Reported measurements

## Nb3Rh (Pm-3n, Z = 2)
Experimental results
cell volume: 135.1 Å³

## PuOCl (tetragonal, P4/nmm, 6 atoms per cell)
Experimental results
cell volume: 109.3 Å³